First-principles data

At the r2SCAN+U level, CrF3 (space group R-3c) (at 600 K) shows a third-order force as a percentage of the second-order force for classical thermal displacements of 24, a four-phonon percentage of the total scattering rate of heat-carrying phonons of 12 and a coherence contribution to lattice thermal conductivity in percent of 7. According to r2SCAN+rVV10, a Ru2Si(001)/HfGeTe4(010) junction has a smallest cross-interface atomic separation of 2.49 angstrom and an interface dipole potential of 0.386 eV. At the r2SCAN+rVV10 level, C7H14Cl2N4O2Zn (space group P-1) shows an average volume of zinc atoms by Bader partitioning of 12.5 Å3, an average volume of carbon atoms by Bader partitioning of 7.3 Å3, an average volume of oxygen atoms by Bader partitioning of 12.8 Å3, an average volume of nitrogen atoms by Bader partitioning of 14.3 Å3, an average volume of hydrogen atoms by Bader partitioning of 5.6 Å3 and an average volume of chlorine atoms by Bader partitioning of 33.3 Å3. According to r²SCAN, Ca2Au3Sn (space group Pmm2) has an average volume of calcium atoms by Bader partitioning of 13.8 Å3, an average volume of gold atoms by Bader partitioning of 28.1 Å3 and an average volume of tin atoms by Bader partitioning of 27.7 Å3. At the r2SCAN+rVV10 level, a PrMg(110)/rhombohedral BaTiO3(11-20) junction shows a smallest cross-interface atomic separation of 2.08 angstrom and an interface dipole potential of -0.14 eV. At the r2SCAN shifted to the HSE06 gap level, Sr2GaRhO5 (space group Cmc21) shows an optical absorption edge at 1 μm⁻¹ (direct transitions only) of 3.23 eV, a calculated E_onset − E_g of 0.19 eV, an optical absorption edge at 10 μm⁻¹ (direct transitions only) of 3.68 eV, a coefficient of direct absorption for 589 nm light of 0.00 per μm and an ideal solar conversion efficiency of a 0.5 micron thick PV cell without phonon-assisted absorption of 2.6 %. At the r2SCAN+SOC level, electrons in HgCdTeS (space group R3m) (remark: The undoped crystal's own electrons and holes change the coefficient by 10 μV/K or more up to 10¹⁹ per cm³ at 300 K, up to 10¹⁹ at 600 K and up to 10¹⁹ at 900 K, and the second set's often at heavier doping and lower temperature too. Those values hang on the gap, and on giving electrons and holes the same relaxation time. r2SCAN can close a real gap. HSE06 gives these bands a gap of 0.04 eV) shows a Seebeck coefficient (1e+18 cm⁻³ doping, 600 K) of -13 μV K⁻¹, a Seebeck coefficient (1e+19 cm⁻³ doping, 600 K) of -68 μV K⁻¹ and a Seebeck coefficient (1e+20 cm⁻³ doping, 600 K) of -59 μV K⁻¹. At the GGA-PBEsol level, a neutral Ge-on-Pd antisite defect in PdNiGe (space group P4/nmm) (24 atoms per supercell, pure elements as reference) shows an E_form of 2.37 eV. At the GGA-PBEsol level, Ta2TiCr3P3 (space group Amm2) shows a bulk modulus K of 251 GPa. At the PET-OMAD-S (machine-learned potential) level, wurtzite ZnO (space group P63mc) (-3% biaxial strain in the (10-10) plane, other dimensions held) (remark: without LO-TO splitting) shows a highest-frequency Γ mode without LO–TO splitting of 565 cm^-1. In the lab, unstrained ZnO (P63mc) shows a highest zone-centre phonon of 551.7 cm⁻¹ (single crystal, 10 K, inelastic neutron scattering). At the r2SCAN+rVV10 level, Na2BaCeCl8 (space group P2/m) shows an electron effective mass along the c axis of 5.6 m0. At the r²SCAN level, HfTaMn4 (space group P-3m1) shows a volume of 15.0 Å3/atom.